Simulation summary

We ran HISS on the yttrium aluminum fluoride YAlF<sub>6</sub> (Fm-3m, no. 225) ((001) in-plane biaxial strain of -3%) and found that its average volume per atom is 14.8 Å³/atom. We ran SevenNet-0 (machine-learned potential) on the Mg-Y-Ni compound MgY<sub>2</sub>Ni<sub>9</sub> (R3m, no. 160) and found that its average volume per atom is 13.9 Å³/atom. When K3H2F (Immm) (at 1.5 GPa) is calculated with r2SCAN+D3(BJ), the average volume per atom is 19.2 Å³/atom. We ran DFT-r2SCAN on Ag<sub>3</sub>GeS<sub>4</sub> (I-42m, no. 121) and found that its average volume per atom is 22.4 Å³/atom. We ran DFT-r2SCAN on the Sc-Ni-Zn compound ScNi<sub>4</sub>Zn (F-43m, no. 216) and found that its average volume per atom is 12.5 Å³/atom. When C2H12N12O4 (C2/c) (at 1 GPa) is calculated with r2SCAN+D4, the average volume per atom is 8.6 Å³/atom. When C2H12N12O4 (C2/c) at ambient pressure is measured, the volume is 9.21 Å³/atom (173 K, diffraction). We ran DFT-r2SCAN on radium oxide (Fm-3m, no. 225) and found that its average volume per atom is 23.5 Å³/atom. We ran DFT-PBEsol on Zr6RuSe (P-1) and found that its average volume per atom is 21.1 Å³/atom. We ran r2SCAN+rVV10 on the molybdenum telluride MoTe (Cmcm, no. 63) and found that its average volume per atom is 27.9 Å³/atom. We ran r2SCAN+U on RaLaCrTiO6 (F-43m) and found that its average volume per atom is 12.5 Å³/atom. When Lu<sub>3</sub>BiSb<sub>2</sub>O<sub>6</sub> (C2/m, no. 12) is calculated with SevenNet-0 (machine-learned potential), the average volume per atom is 17.5 Å³/atom. When ordered SrMg<sub>0.5</sub>Zn<sub>0.5</sub>PF (P2<sub>1</sub>/m, no. 11) ((2,2) superlattice) is calculated with DFT-r2SCAN, the average volume per atom is 19.0 Å³/atom. When the Ag-Sn compound Ag<sub>5</sub>Sn (P-62m, no. 189) ((0001) in-plane biaxial strain of +1%) is calculated with DFT-PBEsol, the average volume per atom is 17.8 Å³/atom. We ran DFT-r2SCAN on ordered Ga<sub>0.75</sub>Al<sub>0.25</sub>Sb<sub>0.25</sub>As<sub>0.75</sub> (P3m1, no. 156) and found that its average volume per atom is 24.3 Å³/atom. When Ba2AuAg3Sn4 (P-4m2) is calculated with DFT-PBEsol, the average volume per atom is 25.7 Å³/atom. When the hafnium vanadium phosphide HfV<sub>3</sub>P<sub>2</sub> (I4mm, no. 107) is calculated with MS-B86bl, the average volume per atom is 14.0 Å³/atom. We ran DFT-r2SCAN on the bismuth iridium oxide Bi<sub>5</sub>Ir<sub>2</sub>O<sub>12</sub> (C2/m, no. 12) and found that its average volume per atom is 14.5 Å³/atom. We ran PET-MAD-S 1.6 (machine-learned potential) on Al<sub>2</sub>NP (Pmn2<sub>1</sub>, no. 31) (pressure: 12 GPa) and found that its average volume per atom is 13.4 Å³/atom. We ran DFT-HSE06 on ordered YAgSi<sub>0.5</sub>Ge<sub>0.5</sub> (P-6m2, no. 187) ((1,1) superlattice) and found that its average volume per atom is 21.0 Å³/atom. When the Nb-Ru-Au compound Nb<sub>3</sub>Ru<sub>2</sub>Au (P4/mmm, no. 123) is calculated with DFT-r2SCAN, the average volume per atom is 16.5 Å³/atom. We ran r2SCAN+rVV10 on the lanthanum silver selenide LaAgSe<sub>2</sub> (Cc, no. 9) and found that its average volume per atom is 27.7 Å³/atom. When the Ti-Rh compound Ti<sub>3</sub>Rh (Immm, no. 71) is calculated with DFT-r2SCAN, the average volume per atom is 15.6 Å³/atom. We ran r2SCAN+rVV10 on C<sub>7</sub>H<sub>6</sub>OS (P-1, no. 2) and found that its average volume per atom is 9.8 Å³/atom. When LaSbS<sub>2</sub>F<sub>2</sub> (Pmn2<sub>1</sub>, no. 31) ((001) in-plane biaxial strain of +2.25%) is calculated with DFT-r2SCAN, the average volume per atom is 20.2 Å³/atom. When LaAl2C2 (P-3m1) is calculated with DFT-r2SCAN, the average volume per atom is 14.0 Å³/atom. We ran r2SCAN+rVV10 on Ta3Te4S2 (C2/m) and found that its average volume per atom is 25.1 Å³/atom. When the calcium yttrium carbide CaYC<sub>4</sub> (Cmmm, no. 65) is calculated with HISS, the average volume per atom is 14.5 Å³/atom. When C<sub>18</sub>H<sub>10</sub>F<sub>6</sub> (P-1, no. 2) is calculated with r2SCAN+rVV10, the average volume per atom is 9.8 Å³/atom. In the lab, C18H10F6 (P-1) shows a volume of 10.45 Å³/atom (183 K, diffraction). We ran PET-OMAD-S (machine-learned potential) on ScHfP2 (P4/mmm) and found that its average volume per atom is 17.6 Å³/atom. We ran r2SCAN+rVV10 on the cesium thallium antimonide Cs<sub>2</sub>TlSb (Fm-3m, no. 225) and found that its average volume per atom is 43.4 Å³/atom. We ran OFR2 on half-Heusler TiPtSn and found that its average volume per atom is 19.5 Å³/atom. Measurements on TiPtSn (F-43m) find a volume of 19.48 Å³/atom (diffraction). When SrMn2As2 (P-3m1) is calculated with B3LYP, the average volume per atom is 24.7 Å³/atom.